Computed values

With r²SCAN+U shifted to the HSE06 gap, we obtain for Be2FeF6 in C2/c, no. 15 a refractive index n (λ → ∞) of 1.40, an electronic part of the relative permittivity (εel) of 1.95, a 589 nm refractive index of 1.40, a long-wavelength Δn of 0.011, a 589 nm birefringence of 0.011 and an Abbe coefficient of 97.
Calculations on C12H11NO4 in P-1, no. 2 with r²SCAN+rVV10 shifted to the HSE06 gap yield a refractive index n (λ → ∞) of 1.74, an electronic part of the relative permittivity (εel) of 3.02, a 589 nm refractive index of 1.78, a long-wavelength Δn of 0.312, a 589 nm birefringence of 0.359 and an Abbe coefficient of 24.
With r²SCAN+U shifted to the HSE06 gap, we obtain for cubic nickel oxide a refractive index n (λ → ∞) of 2.19, an electronic part of the relative permittivity (εel) of 4.78, a 589 nm refractive index of 2.25, an Abbe coefficient of 25, a threshold energy for direct absorption of 1 per micrometer of 4.99 eV and a theoretical offset of the absorption onset above the band gap of 0.51 eV. As measured, it has a refractive index of 2.37 (293 K) and an electronic permittivity of 5.7 (experimental column of Table I).
With r²SCAN shifted to the HSE06 gap, we obtain for Pr4(SeO3)2(SeO4)F6 in C2/c, no. 15 a refractive index n (λ → ∞) of 1.77, an electronic part of the relative permittivity (εel) of 3.13, a 589 nm refractive index of 1.79, a long-wavelength Δn of 0.078, a 589 nm birefringence of 0.084 and an Abbe coefficient of 51.
Calculations on Cu3ZnV4O14 in P1, no. 1 with r²SCAN shifted to the HSE06 gap yield a refractive index n (λ → ∞) of 2.05, an electronic part of the relative permittivity (εel) of 4.21, a 589 nm refractive index of 2.12, a long-wavelength Δn of 0.210, a 589 nm birefringence of 0.237 and an Abbe coefficient of 20.
Calculations on NaFeO3 in R-3, no. 148 with r²SCAN+U shifted to the HSE06 gap yield a refractive index n (λ → ∞) of 2.63, an electronic part of the relative permittivity (εel) of 6.91, a 589 nm refractive index of 3.06, a long-wavelength Δn of 0.413, a 589 nm birefringence of 0.640 and a threshold energy for direct absorption of 1 per micrometer of 2.73 eV.
With r²SCAN+rVV10 shifted to the HSE06 gap, we obtain for C16H16CuO4 in P-1, no. 2 a refractive index n (λ → ∞) of 1.75, an electronic part of the relative permittivity (εel) of 3.06, a 589 nm refractive index of 1.79, a long-wavelength Δn of 0.198, a 589 nm birefringence of 0.223 and an Abbe coefficient of 23.
Calculations on EuO2 in C2/m with r²SCAN shifted to the HSE06 gap yield a refractive index n (λ → ∞) of 2.03, an electronic part of the relative permittivity (εel) of 4.13, a 589 nm refractive index of 2.10, a long-wavelength Δn of 0.114, a 589 nm birefringence of 0.133 and an Abbe coefficient of 17.